DFT results

crystal  space group  case  experiment  theory  result
CrP₂O₇  P2₁  -  -  r2SCAN+U  bulk modulus B_0 70 GPa
intermetallic Au₆Bi₅  Cmmm  -  -  r2SCAN  CIELAB lightness L* 87; a* -1; b* (CIELAB color) 3; chroma in the CIE L*a*b* colour space 3
calcium silver germanide (Ca₅Ag₄Ge)  P4/mmm  -  -  r2SCAN  bulk modulus B_0 42 GPa
strontium protactinium chloride (SrPa₂Cl₁₁)  I4/mcm  -  -  r2SCAN+rVV10  total DOS at the Fermi energy calculated with SOC 0.80 per eV per atom
intermetallic SrMgPd₂In₄  Amm2  -  -  r2SCAN  principal component of the electric field gradient at the strontium site 4.92 ×10²¹ V/m²; η_Q(Sr) 0.35; size of the Sr NMR quadrupolar coupling C_Q 36.3 MHz; max. NQR freq. (Sr) 5.99 MHz; principal component of the electric field gradient at the magnesium site -1.42 ×10²¹ V/m²; η_Q(Mg) 0.87
In₂C₄As₂N₂H₁₆S₇  C2/c  -  -  r2SCAN+rVV10  cell volume per atom 13.8 Å3/atom
clinoenstatite-type magnesium metagermanate  -  -  MgGeO3 (Pbca): optical gap 5.68 eV (polycrystal, 295 K, diffuse reflectance)  HSE06  computed minimum direct energy gap 4.73 eV
magnesium tin oxide (MgSn₅O₆)  P4mm  under 3 GPa  -  PBE0@PBE  computed smallest direct gap 2.572 eV